Calculated properties

At the r2SCAN+U+rVV10 level, CoInF7 in Pnma, no. 62 shows a calculated smallest direct gap of 2.03 eV.
At the SevenNet-0 (machine-learned potential) level, CrNi2 in Fmmm (remark: doubtful: it relaxed to a cell whose proportions differ from the given one's by over 8%) shows a heat of formation of -0.07 eV per atom.
At the HISS level, Ta3CrAl2C2 in P3m1 (+3% biaxial strain in the (0001) plane) shows an atomic volume of 13.7 Å³/atom.
In experiments on CrI3 (R-3), the ordered moment is 3 μB (for Cr, 4 K, neutron powder diffraction). According to DFT-HSE06, rhombohedral chromic iodide has a max abs(m) in Cr atomic spheres of 3.19 μ_B.
At the DFT-r2SCAN level, AgHgPO4 in Fdd2, no. 43 shows a mean Bader charge on silver atoms of 0.73 e, a mean Bader charge on mercury atoms of 1.18 e, a mean Bader charge on phosphorus atoms of 3.85 e and a mean Bader charge on oxygen atoms of -1.44 e.
Experimentally, unstrained YSi2 (P6/mmm) has a volume of 17.71 Å³/atom (diffraction). According to DFT-r2SCAN, ThSi2-type yttrium disilicide in I41/amd, no. 141 (+0.5% biaxial strain in the (001) plane) has an atomic volume of 19.2 Å³/atom.
At the r2SCAN shifted to the HSE06 gap level, Eu2BN2Br in R-3m, no. 166 shows a calculated onset–gap separation (E_onset − E_gap) of 0.16 eV, a direct absorption edge (α = 10 μm⁻¹) of 2.68 eV, an α at 589 nm (direct transitions only) of 1.2 per μm and a photovoltaic efficiency limit of a 0.5 μm film from direct optical transitions of 20.8 %.
At the DFT-PBEsol level, ErNiGa5 in P4/mmm, no. 123 (on the lattice of ScNiGa5) shows an electronic DOS in a window of about ±0.2 eV centered on the Fermi energy of 1.292 states/eV per atom, a spin polarization near the Fermi level of -78.43 % and a largest atomic spin magnetic moment of 2.460 μ_B.
According to DFT-HSE06, YbIrO3 in Cmcm, no. 63 has a max abs(m) in Yb atomic spheres of 0.98 μ_B.
According to DFT-r2SCAN, Ru2Co2Ni in I4mm, no. 107 (remark: doubtful) has a softest optical mode frequency at q = 0 (negative if unstable) of 117.3 cm^-1.
According to DFT-r2SCAN, Sr2SnN2 in Cmce, no. 64 has an average phonon frequency of 228 cm^-1, a Debye temperature from the mean phonon frequency of 438 K, a width of the widest forbidden frequency range between phonon bands of 91 cm^-1, a ZPVE of 42.5 meV atom⁻¹ and a mass-specific isochoric heat capacity at 298 K of 0.341 kJ/(kg K).
At the DFT-r2SCAN level, YCu2Si2 in I4/mmm, no. 139 shows a heat of formation of -0.63 eV per atom.